Simulation summary

Calculations on NaNiO2 (P21/c) (double counting: following, kelvin: 600) with PBEsol+DMFT at 600 K, paramagnetic yield a DMFT band gap in the paramagnetic phase of 0.0 eV, a max. long-lived local moment mz (DMFT, PM phase) of 1.0 μB and a highest DMFT-calculated instantaneous local moment along the quantization axis of 1.38 μB.

With DFT (PBEsol), we obtain for LiF (Fm-3m) (+1.5% uniaxial strain along [001]) a calculated density of 2.660 g/cm^3, a ⟨dNN⟩ of 1.995 Å, a shortest bond length from Li to its first coordination sphere of 1.995 Å, a largest Li–ligand distance in the first coordination shell of 2.033 Å and a mean ε_trans of -0.382 %. When unstrained LiF (Fm-3m) is measured, the density is 2.64 g/cm³ (single crystal, 295.4 K).

Calculations on Mn4RuAu (P4/mmm) with r2SCAN meta-GGA yield a formation energy of -0.21 eV/atom.

With r2SCAN+rVV10, we obtain for orthorhombic Cl2HKV (Cmcm) a largest atom-resolved magnetic moment of 1.79 μB, a saturation magnetisation μ_0M_s of 0.00 T and a FM stabilisation energy against the most favourable competing order of -281 meV per magnetic atom.

With DFT (PBE), we obtain for triclinic BaGe2HgSe6 (P1) a calculated density of 5.36 g/cm^3, a formation energy with respect to competing phases of 17 meV atom⁻¹ and an E_coh of 3.17 eV/atom.

Calculations on trigonal barium nickel fluoride BaNi2F6 (P-31m) with r2SCAN+U (remark: the magnetic order is undecided) yield a net magnetization of 0.44 μB per atom.

With GFN1-xTB (tight binding), we obtain for 6H-CSi ([0001] axis strained uniaxially by -1.5%) an orientationally averaged effective hole mass (harmonic average) of 0.898 m_e, an E(ε) − E(0) of 3.418 meV atom⁻¹ and a uniaxial stress (tension positive) of -6.496 GPa. In experiments on unstrained CSi (6H, P63mc), the hole mass is 1 m_e (single overall value).

Calculations on tetragonal ordered Mg0.5Zn0.5O (P4/mmm) (under biaxial strain of +2.4% in the (001) plane, other dimensions fixed) with DFT (PBEsol) yield a ⟨dNN⟩ of 2.118 Å, a shortest bond length from Mg to its first coordination sphere of 2.118 Å and a largest Mg–ligand distance in the first coordination shell of 2.174 Å.

With r2SCAN+rVV10 with independent particles and HSE06's gap, at 2000 nm, we obtain for trigonal lanthanum silver cadmium arsenide LaAgCdAs2 (P3m1) (gap: HSE06, wavelength: 2000, thickness: 500) a refractive index n at 2000 nm (below the direct band gap) of 3.85 and a Δn at 2000 nm (for hν < direct Eg) of 0.080.

Calculations on tetragonal Cu2GaITe2 (I-4m2) with r2SCAN+rVV10 yield a formation energy of -0.26 eV/atom.

With r2SCAN meta-GGA, we obtain for TaWMoAs3 (P3m1) a (ρλ)_ab of 15.86 10⁻¹⁶ Ω m², a ρ0 × λ (∥ c) of 10.65 10⁻¹⁶ Ω m², a Poisson's ratio (Hill) of 0.258, an isotropic aggregate VP of 5.502 km s⁻¹, a speed of sound (shear waves, polycrystal) of 3.140 km s⁻¹ and a Debye characteristic temperature from elastic data of 407.7 K.

Calculations on cubic K3Sb with DFT (PBEsol) yield a lowest zone-center optical phonon frequency (negative if imaginary) of 63.80 cm⁻¹.

With r2SCAN meta-GGA, we obtain for NaNbO2 (P-6m2) a calculated density of 5.60 g/cm^3, a formation energy with respect to competing phases of 14 meV atom⁻¹ and an E_coh of 5.75 eV/atom.

Calculations on NiAs-type IrSb with phonons alone in r2SCAN, at 300 K yield a r2SCAN electron mean free path at 300 K of 4.7 nm.

With r2SCAN meta-GGA, we obtain for fcc Re an electron-phonon mass enhancement parameter λ of 0.892 and a mean free path of electrons at 300 K of 4.104 nm. When Re (P63/mmc) is measured, the electron–phonon coupling constant is 0.46 (by McMillan's formula, McMillan formula from Tc and Debye temperature).

Calculations on orthorhombic titanium molybdenum phosphide TiMo5P2 (I222) with r2SCAN meta-GGA yield an atomic volume of 14.6 A^3/atom.

With r2SCAN linear response, Monte Carlo, we obtain for orthorhombic Mn3SSe2 (Cmcm) (transition: Néel) a Néel point calculated by the linear-response method of 490 K.

Calculations on rhombohedral strontium copper germanide SrCu2Ge (R-3m) (wavelength: 633, thickness: 10) with DFT (PBEsol) yield a minimum principal-axis plasma energy ħω_p,min of 3.53 eV, a R(633 nm) of 65 %, a −ε′/ε″ (633 nm) of 0.82, a lightness in CIE L*a*b* colour space of 78, a CIE a* of 8 and a yellowness (b*) of 16.

Calculations on rhombohedral CNNaO (R3m) (under biaxial strain of +1.5% in the (0001) plane, other dimensions fixed) with PBE0@PBE yield a calculated lowest direct band-gap energy E_dir of 6.847 eV.

With r2SCAN meta-GGA, we obtain for trigonal HfMoO7Te (P3m1) a calculated density of 5.75 g/cm^3, a formation energy with respect to competing phases of 62 meV atom⁻¹ and an E_coh of 5.66 eV/atom.

Calculations on ZrO2 (C2/c) with DFT (PBE) yield a formation energy of -3.38 eV/atom. In the lab, ZrO2 (phase not stated) shows a formation enthalpy of -260 kcal/mol.

Calculations on hexagonal close-packed Os with PBEsol+SOC yield a D(E) averaged from about 0.2 eV below to about 0.2 eV above EF of 0.608 states/eV per atom and an average Fermi velocity of 7.563 10⁵ m/s.

With PET-OMat, Reuss's bound at 300 K (on a structure that the potential relaxed and DFT didn't), we obtain for cubic thorium carbide ThC (Fm-3m) a bulk modulus in the Reuss approximation at 300 K computed with a machine-learned force field of 127 GPa. In the lab, it shows a bulk modulus of 125 GPa.

Calculations on rhombohedral B2Hg3O6 (R-3c) with DFT (PBEsol) yield an atomic volume of 14.1 A^3/atom. In the lab, it shows a volume of 13.55 Å³/atom (293 K, diffraction).